PBEsol+DMFT predicts that VSn2Se6 (R-3) (remark: not the ground state) has an electronic specific heat coefficient of 13.743 mJ/(mol K²). r²SCAN gives Y3GeS2 (P-3m1, #164) an energy above the hull (EAH) of 64 meV/atom, a cohesive energy per atom of 5.57 eV atom⁻¹, a density of states at the Fermi level of 0.29 per eV per atom, a bare Sommerfeld coefficient of 4.08 mJ/(mol K²) and a volumetric mass density of 4.89 g/cm^3. r²SCAN gives LaRh2As (Cmcm) an energy above the hull (EAH) of 0.0 meV/atom, a cohesive energy per atom of 5.43 eV atom⁻¹, a density of states at the Fermi level of 0.41 per eV per atom, a bare Sommerfeld coefficient of 3.92 mJ/(mol K²) and a volumetric mass density of 8.97 g/cm^3. PBEsol gives AlAs (pressurized to 1.5 GPa) a mean linear expansion coefficient α at 300 K of 3.056 ppm/K, a mode-averaged Grüneisen parameter at T = 300 K of 0.445, a constant-pressure heat capacity at 300 K of 43.96 J/(mol K) and a third-law entropy at 298.15 K of 55.06 J/(mol K). Experiment gives AlAs (F-43m) at ambient pressure a linear thermal expansion coefficient of 4.28 10⁻⁶/K (300 K, handbook value) and a Grüneisen parameter of 0.66 (high-temperature value, thermal expansion). Experiment gives AlAs (cubic, F-43m) at ambient pressure a standard entropy of 60.2 J/(mol K) (298 K). Experiment gives AlAs (zincblende, F-43m) at ambient pressure a heat capacity of 45.8 J/(mol K) (single crystal). r²SCAN predicts that CePdGa6 (P4/mmm, #123) has an energy above the hull (EAH) of 0.0 meV/atom, a cohesive energy per atom of 3.69 eV atom⁻¹, a density of states at the Fermi level of 0.33 per eV per atom, a bare Sommerfeld coefficient of 6.24 mJ/(mol K²) and a volumetric mass density of 7.37 g/cm^3. PET-MAD, harmonic, on a structure that the potential relaxed and DFT didn't gives Sc2GaO4 (C2/m) an upper edge divided by lower edge of the lowest-frequency gap in the phonon spectrum computed with a machine-learning force field (1 without a gap) of 1, a zero-point energy from a machine-learned potential of 66.2 meV/atom and a vibrational entropy at 298 K from a machine-learning potential of 126.7 J/(mol K). r²SCAN predicts that NbNiRh (Amm2, #38) has an energy above the hull (EAH) of 51 meV/atom, a cohesive energy per atom of 5.86 eV atom⁻¹, a density of states at the Fermi level of 0.52 per eV per atom, a bare Sommerfeld coefficient of 3.69 mJ/(mol K²) and a volumetric mass density of 10.03 g/cm^3. r²SCAN predicts that Rh4Cu (I4/m, #87) has an energy above the hull (EAH) of 34 meV/atom, a cohesive energy per atom of 5.10 eV atom⁻¹, a density of states at the Fermi level of 1.11 per eV per atom, a bare Sommerfeld coefficient of 13.05 mJ/(mol K²) and a volumetric mass density of 11.82 g/cm^3. When Rh0.8Cu0.2 (alloy, Fm-3m) is measured, the Sommerfeld coefficient is 2.7 mJ/(mol K²) (low-temperature heat capacity). r²SCAN gives Sr2Pd4AgGa3 (P-4m2, #115) an energy above the hull (EAH) of 63 meV/atom, a cohesive energy per atom of 3.80 eV atom⁻¹, a density of states at the Fermi level of 0.47 per eV per atom, a bare Sommerfeld coefficient of 11.0 mJ/(mol K²) and a volumetric mass density of 7.52 g/cm^3. r²SCAN gives CaCo2Ga (R-3m, #166) an energy above the hull (EAH) of 101 meV/atom, a cohesive energy per atom of 3.76 eV atom⁻¹, a density of states at the Fermi level of 0.37 per eV per atom, a bare Sommerfeld coefficient of 3.48 mJ/(mol K²) and a volumetric mass density of 5.02 g/cm^3. r²SCAN gives AlNb(PO4)2(SO4) (Cc, #9) a heat capacity at 50 K and constant volume of 39 J/(mol K), a heat capacity at 100 K and constant volume of 100 J/(mol K), a heat capacity at 200 K and constant volume of 201 J/(mol K), a heat capacity at 298 K and constant volume of 265 J/(mol K), a heat capacity at 600 K and constant volume of 359 J/(mol K) and a heat capacity at 1000 K and constant volume of 396 J/(mol K). r²SCAN predicts that WPd12Al3 (P4/mmm, #123) has an energy above the hull (EAH) of 37 meV/atom, a cohesive energy per atom of 4.72 eV atom⁻¹, a density of states at the Fermi level of 0.46 per eV per atom, a bare Sommerfeld coefficient of 17.4 mJ/(mol K²), a volumetric mass density of 10.94 g/cm^3 and a ΔEf with SOC of -0.473 eV atom⁻¹. r²SCAN gives Ho2Fe3Si5 (P4/mnc, #128) an energy above the hull (EAH) of 0.0 meV/atom, a density of states at the Fermi level of 0.30 per eV per atom, a bare Sommerfeld coefficient of 7.2 mJ/(mol K²), a volumetric mass density of 7.34 g/cm^3 and a total moment (4f moments not included) of 0.00 μB per formula unit. r²SCAN predicts that Ag2Zn5Ga4 (C2/m, #12) has an energy above the hull (EAH) of 117 meV/atom, a cohesive energy per atom of 2.13 eV atom⁻¹, a density of states at the Fermi level of 0.30 per eV per atom, a bare Sommerfeld coefficient of 7.9 mJ/(mol K²) and a volumetric mass density of 7.33 g/cm^3. PBEsol+DMFT predicts that Sr2PdAg3Ga4 (P-4m2, #115) has an electronic specific heat coefficient of 11.83 mJ/(mol K²). r2SCAN+U gives Cu2FeO4 (I41/amd, #141) an energy above the hull (EAH) of 100 meV/atom, a density of states at the Fermi level of 0.36 per eV per atom, a bare Sommerfeld coefficient of 5.95 mJ/(mol K²) and a volumetric mass density of 5.34 g/cm^3. r²SCAN predicts that BaYbIr2N2 (P-4m2, #115) has an energy above the hull (EAH) of 54 meV/atom, a cohesive energy per atom of 5.47 eV atom⁻¹, a density of states at the Fermi level of 0.84 per eV per atom, a bare Sommerfeld coefficient of 11.94 mJ/(mol K²), a volumetric mass density of 10.96 g/cm^3 and a ΔEf with SOC of -0.823 eV atom⁻¹. r²SCAN gives Ca2Y3S6 (C2/m, #12) an energy above the hull (EAH) of 4 meV/atom, a cohesive energy per atom of 5.52 eV atom⁻¹, a density of states at the Fermi level of 0.24 per eV per atom, a bare Sommerfeld coefficient of 6.2 mJ/(mol K²) and a volumetric mass density of 3.40 g/cm^3. r²SCAN predicts that CaIrO4 (P21) has a heat capacity at 50 K and constant volume of 16.2 J/(mol K), a heat capacity at 100 K and constant volume of 46.8 J/(mol K), a heat capacity at 200 K and constant volume of 91.2 J/(mol K), a heat capacity at 298 K and constant volume of 114.6 J/(mol K), a heat capacity at 600 K and constant volume of 138.6 J/(mol K) and a heat capacity at 1000 K and constant volume of 145.2 J/(mol K). r²SCAN predicts that Ti8Sn (I4/mmm, #139) has an energy above the hull (EAH) of 42 meV/atom, a cohesive energy per atom of 4.64 eV atom⁻¹, a density of states at the Fermi level of 1.09 per eV per atom, a bare Sommerfeld coefficient of 23.04 mJ/(mol K²), a volumetric mass density of 5.24 g/cm^3 and a ΔEf with SOC of -0.111 eV atom⁻¹. r2SCAN+rVV10 gives CaLaBi6 (P4/mmm, #123) an energy above the hull (EAH) of 39 meV/atom, a cohesive energy per atom of 3.25 eV atom⁻¹, a density of states at the Fermi level of 0.48 per eV per atom, a bare Sommerfeld coefficient of 9.04 mJ/(mol K²), a volumetric mass density of 9.75 g/cm^3 and a ΔEf with SOC of -0.521 eV atom⁻¹. r²SCAN predicts that ZrCuAl (Imm2, #44) has an energy above the hull (EAH) of 48 meV/atom, a cohesive energy per atom of 4.82 eV atom⁻¹, a density of states at the Fermi level of 0.57 per eV per atom, a bare Sommerfeld coefficient of 4.05 mJ/(mol K²) and a volumetric mass density of 6.00 g/cm^3. PBEsol+DMFT gives a thin film exposing the (100) face of RhCo2Pt (approximately 7 Å thick, with Al on the outermost Co sites) an electronic specific heat coefficient of 41.84 mJ/(mol K²). r2SCAN+rVV10 gives Cs3Cu2Br5 (Pnma, #62) a lattice vibrational entropy at 50 K of 138 J/(mol K), a lattice vibrational entropy at 100 K of 272 J/(mol K), a lattice vibrational entropy at 200 K of 431 J/(mol K), a lattice vibrational entropy at 298 K of 528 J/(mol K), a lattice vibrational entropy at 600 K of 701 J/(mol K) and a lattice vibrational entropy at 1000 K of 828 J/(mol K). r²SCAN predicts that Ca2Pd5Sb2 (P4/mmm, #123) has an energy above the hull (EAH) of 98 meV/atom, a cohesive energy per atom of 3.98 eV atom⁻¹, a density of states at the Fermi level of 0.34 per eV per atom, a bare Sommerfeld coefficient of 7.29 mJ/(mol K²), a volumetric mass density of 7.70 g/cm^3 and a ΔEf with SOC of -0.670 eV atom⁻¹. PET-OMat, harmonic, on a structure that the potential relaxed and DFT didn't predicts that GdCu3O3 (P2/c, #13) has an upper edge divided by lower edge of the lowest-frequency gap in the phonon spectrum computed with a machine-learning force field (1 without a gap) of 1, a zero-point energy from a machine-learned potential of 48.7 meV/atom and a vibrational entropy at 298 K from a machine-learning potential of 203.7 J/(mol K). r²SCAN gives La3Rh8Pd (R-3m, #166) an energy above the hull (EAH) of 9 meV/atom, a cohesive energy per atom of 5.52 eV atom⁻¹, a density of states at the Fermi level of 0.86 per eV per atom, a bare Sommerfeld coefficient of 24.2 mJ/(mol K²) and a volumetric mass density of 10.24 g/cm^3. r²SCAN predicts that LiNdSn (P63mc, #186) has a heat capacity at 50 K and constant volume of 29.4 J/(mol K), a heat capacity at 100 K and constant volume of 48.9 J/(mol K), a heat capacity at 200 K and constant volume of 63.9 J/(mol K), a heat capacity at 298 K and constant volume of 69.3 J/(mol K), a heat capacity at 600 K and constant volume of 73.2 J/(mol K) and a heat capacity at 1000 K and constant volume of 74.4 J/(mol K). PBEsol+DMFT gives the (110) surface plane of Zr2MnRh (P4/mmm, #123) (4.5 Å thick) an electronic specific heat coefficient of 8.244 mJ/(mol K²). PBEsol+DMFT at 600 K with a fixed double counting gives ScTcGa (Imma, #74) a percentage of magnetic-ion-derived states at the poorer edge of the DMFT gap Eg, reported as 0 if Eg is zero or set by a wide band of 0.00 % and an electronic heat capacity coefficient by DMFT of 5.85 mJ/(mol K²). r2SCAN+rVV10 gives Sn4PSe3 (P2/c) an energy above the hull (EAH) of 63 meV/atom, a cohesive energy per atom of 3.50 eV atom⁻¹, a density of states at the Fermi level of 0.34 per eV per atom, a bare Sommerfeld coefficient of 6.40 mJ/(mol K²), a volumetric mass density of 6.13 g/cm^3 and a ΔEf with SOC of -0.302 eV atom⁻¹. PBEsol+DMFT predicts that BaIr2Ni (R3m, #160) has an electronic specific heat coefficient of 1.972 mJ/(mol K²).